Researchers measured GdH2 (Fm-3m, Z = 4, diffraction) and found that its unit cell volume is 149.1 Å³, or 12.43 Å³ per atom.
Researchers measured CuH3NCl (I213, 48 atoms per cell, 146 K, diffraction) and found that its unit cell volume is 595.6 Å³, or 12.41 Å³ per atom.
Researchers measured ZrMo2 (Fd-3m, Z = 8, diffraction) and found that its unit cell volume is 435.5 Å³, or 18.15 Å³ per atom.
Researchers measured LiY2Si2 (P4/mbm, Z = 2) and found that its unit cell volume is 209.2 Å³, or 20.92 Å³ per atom.
When Yb2CdS4 (Fd-3m, Z = 8, experimental value from ICSD) is measured, the unit cell volume is 1351 Å³, or 24.13 Å³ per atom.
Researchers measured ZrBrN (Pmmn, 6 atoms per cell, diffraction) and found that its unit cell volume is 128.2 Å³, or 21.37 Å³ per atom.
Researchers measured YS (NaCl type, Fm-3m, 8 atoms per cell, at 1:1 composition, vacancies on both sublattices) and found that its unit cell volume is 163.7 Å³, or 20.46 Å³ per atom.
When PbAl12O19 (magnetoplumbite, P63/mmc, 64 atoms per cell, powder, X-ray diffraction) is measured, the unit cell volume is 592.8 Å³, or 9.26 Å³ per atom.
Researchers measured NdB6 (Pm-3m, 7 atoms per cell, polycrystal) and found that its unit cell volume is 70.19 Å³, or 10.03 Å³ per atom.
Researchers measured CsUTiTe5 (Pmma, 16 atoms per cell, single crystal, 113 K, single-crystal X-ray diffraction) and found that its unit cell volume is 523.4 Å³, or 32.72 Å³ per atom.
Researchers measured Sm2TeO2 (I4/mmm, Z = 2, powder X-ray diffraction) and found that its unit cell volume is 201.3 Å³, or 20.13 Å³ per atom.
When PrBrO (P4/nmm, Z = 2, 293 K, diffraction) is measured, the unit cell volume is 123.5 Å³, or 20.59 Å³ per atom.
Researchers measured C7H8ClNO6 (P-1, 46 atoms per cell, 223 K, diffraction) and found that its unit cell volume is 456.9 Å³, or 9.93 Å³ per atom.
Researchers measured C5H5N (P-1, Z = 4, 123 K, diffraction) and found that its unit cell volume is 415.2 Å³, or 9.44 Å³ per atom.
Researchers measured LiFePO4 (Pnma, 28 atoms per cell, 293 K, diffraction) and found that its unit cell volume is 291.3 Å³, or 10.41 Å³ per atom.
When AuEr (CsCl type, Pm-3m, Z = 1, 298 K) is measured, the unit cell volume is 44.16 Å³, or 22.08 Å³ per atom.
When Eu2Ir2O7 (cubic pyrochlore, Fd-3m, 88 atoms per cell, 150 K, neutron powder diffraction) is measured, the unit cell volume is 1092 Å³, or 12.41 Å³ per atom.
When ZnTe (F-43m, Z = 4, diffraction) is measured, the unit cell volume is 224.6 Å³, or 28.08 Å³ per atom.
When EuPb3 (Pm-3m, 4 atoms per cell) is measured, the unit cell volume is 119 Å³, or 29.74 Å³ per atom.
When Ag5P(S2Cl)2 (Amm2, Z = 2, single crystal, 296 K, single-crystal X-ray diffraction) is measured, the unit cell volume is 523.6 Å³, or 21.82 Å³ per atom.
When KCl (B1, Fm-3m, Z = 4) is measured, the unit cell volume is 249.1 Å³, or 31.13 Å³ per atom.
Researchers measured LiAlO2 (I41/amd, 16 atoms per cell, powder, diffraction) and found that its unit cell volume is 125.4 Å³, or 7.84 Å³ per atom.
When Sm (rhombohedral, R-3m, hexagonal axes, 9 atoms per cell) is measured, the unit cell volume is 299.1 Å³, or 33.23 Å³ per atom.
When TlSe (I4/mcm, Z = 8, diffraction) is measured, the unit cell volume is 448.4 Å³, or 28.02 Å³ per atom.